At the DFT (PBE) level, Ni3Si (space group Pm-3m) (+1.6% uniaxial strain along [111], other dimensions held) (remark: doubtful) shows a density of states N(E) averaged over approximately E_F ± 0.2 eV of 0.486 states/eV per atom.
At the DFT (r2SCAN) level, strontium hexahydroxocuprate(II) (space group No. 14) (remark: the magnetic order is undecided) shows a highest magnetic moment on any atom of 0.68 μ_B, a μ_0M of 0.00 T and a magnetic energy difference ΔE = E_other − E_FM (lowest-energy other order) of 0.0 meV per magnetic atom.
At the DFT (LDA) level, Ag2AsBaGa (space group No. 107) shows a crystallographic density D_x of 7.71 g/cm^3 and a Fermi-level density of states of 0.32 per eV per atom.
According to phonons alone in PBEsol, at 300 K, BaOs2P2 (space group No. 139) has an electron mean free path at 300 K of 8.1 nm.
According to DFT (r2SCAN), delafossite CuLaO2 has an ε_∞ of 4.57, a frequency of the lowest Γ-point optical mode of 115 1/cm and an ω_max(Γ) with LO–TO splitting of 700 1/cm.
At the r2SCAN, for the best-conducting or the mean polarisation level, Al2Hg2Sr (space group No. 139) (remark: above a zero of ε1 at 1.32 eV that is too damped to count) shows a lowest plasmon excitation energy (polarization-averaged or polarized along the best-conducting direction) of 10.26 eV.
According to DFT (PBEsol), nickeline (nickel arsenide) (space group No. 194) (+1.5% uniaxial deformation along [0001]) has a mean atomic volume of 13.9 A^3/atom. When unstrained NiAs (P63/mmc) is measured, the volume is 14.07 Å³/atom (diffraction).
According to DFT (PBEsol), beta-cristobalite silicon dioxide (space group No. 122) ((001)-plane biaxial strain: +1.5%) has a transverse sound velocity v_t of the polycrystalline aggregate of 3.644 km s⁻¹ and a Debye characteristic temperature from elastic data of 473.2 K. Experimentally, unstrained SiO2 (amorphous) has a transverse speed of sound of 3.76 km/s and a Debye temperature of 499.3 K (298 K, from elastic constants, resonance).
At the r2SCAN+rVV10 level, BaBi2O4 (space group No. 12) shows a crystallographic density D_x of 7.80 g/cm^3, a decomposition energy (negative if stable) of -11 meV per atom and a crystal binding energy relative to isolated atoms of 4.55 eV/atom.
At the DFT (PBEsol) level, Ba3SiSn3Sr (space group No. 44) shows a crystallographic density D_x of 5.24 g/cm^3 and a Fermi-level density of states of 0.33 per eV per atom.
At the r2SCAN+rVV10 level, HNa2SbSr (space group No. 131) shows a magnetic moment per atom of 0.00 μ_B/atom.
According to DFT (PBE), a LiMg2(0001) slab (space group No. 194) (film 7.6 angstroms in thickness) has an average nearest-neighbor distance of 3.103 Å, a z_max − z_min of the slab's atomic positions of 5.029 Å and a smallest interatomic separation of 3.103 Å.
At the DFT (r2SCAN) level, AlB2-type hafnium diboride (space group No. 191) (-0.8% uniaxial deformation along [0001]) shows an out-of-plane (c-axis) ρλ product of 24.12 10⁻¹⁶ Ω m², a strain-induced change in total energy of 0.893 meV per atom and a stress along the uniaxial loading direction (positive for tension) of -3.441 GPa.
According to DFT (r2SCAN), Ba2ClN (space group No. 166) has a ΔH_f of -1.61 eV/atom.
According to DD-r2SCANH with spin-orbit coupling, NaSbTe2 (space group No. 43) has a difference between the lowest direct and fundamental band gaps (E_dir − E_g) in DD-r2SCANH of 0.06 eV.
According to DFT (r2SCAN), BaEu2(BO3)2 (space group C2) has a crystallographic density D_x of 5.41 g/cm^3, a decomposition energy (negative if stable) of 105 meV per atom and a crystal binding energy relative to isolated atoms of 6.19 eV/atom.